Calculated properties

half-Heusler titanium nickel stannide by r²SCAN -> ΔE_f -0.58 eV/atom
ScZr2O5Br (space group P2_1/m) by r2SCAN+D4 -> ΔE_f -3.53 eV/atom
KNaAs2Te4 (space group P1) by r2SCAN+rVV10 -> ΔE_f -0.42 eV/atom
La2Al3SiH2 (space group P1) by r²SCAN -> ΔE_f -0.55 eV/atom
Sr3SiO4I2 (space group C2/c) by GGA-PBE -> ΔE_f -2.64 eV/atom
Ti2Ag (space group I4/mmm) by GGA-PBE -> ΔE_f -0.07 eV/atom [experiment: formation enthalpy -6.901 kJ/mol, or -0.02384 eV/atom (powder, direct synthesis calorimetry)]
NbRuRhGa (space group P4mm) by GGA-PBEsol -> ΔE_f -0.46 eV/atom
CoNiSi4 (space group R-3m) by GGA-PBEsol -> ΔE_f -0.56 eV/atom
Cu3In2GaO6 (space group C2/m) by GGA-PBEsol -> ΔE_f -1.25 eV/atom
CaZnGa4 (space group P-6m2) by GGA-PBE -> ΔE_f -0.19 eV/atom
Na2LiBr3 (space group P-3m1) by r²SCAN -> ΔE_f -1.77 eV/atom
Co3MnO6 (space group R3) by GGA-PBE -> ΔE_f -1.17 eV/atom